Simulation summary

formula  space group  case  functional  result  measured
BiBr₃O₃Y₂  Pmmn  -  HSE06  computed Eg (direct) 4.65 eV  -
C₂Re  P6₃/mmc  cell parameters taken from ReB₂  PBE  computed energy band gap 0.00 eV  -
CCsFO₃Zn  P3  -  r2SCAN  formation enthalpy -1.97 eV/atom  -
rock-salt NZr  -  under biaxial strain of -1% in the (001) plane  CHGNet 0.3.0 (machine-learned potential)  average volume per atom 12.2 Å3/atom  unstrained NZr (Fm-3m): volume 11.99 Å³/atom (diffraction)